When Sr₂ZnAl (Amm2) (pH: 7) is calculated with a Pourbaix diagram (r²SCAN, with tabulated energies of ions and oxides), the Gibbs free energy relative to the stable Pourbaix phases at 1.23 V and pH 7 is 6.68 eV atom⁻¹, the fraction of non-O, non-H atoms dissolved or released as gas at pH 7 and 1.23 V is 62 % and the V(O-containing solid products)/V(parent) at pH 7, E = 1.23 V is 0.3.
When purple plague (AuAl2) (Fm-3m) (pH: 7) is calculated with a Pourbaix diagram (r²SCAN, with tabulated energies of ions and oxides), the Gibbs free energy relative to the stable Pourbaix phases at 1.23 V and pH 7 is 5.01 eV atom⁻¹ and the fraction of non-O, non-H atoms dissolved or released as gas at pH 7 and 1.23 V is 0.00 %.